First-principles data

| Crystal | Symmetry | Method | Volume per atom [Å3/atom] | experiment |
|---|---|---|---|---|
| InTeO₃F | P2₁/c | HSE06+D3 | 15.3 | volume 14.35 Å³/atom (293 K, diffraction) |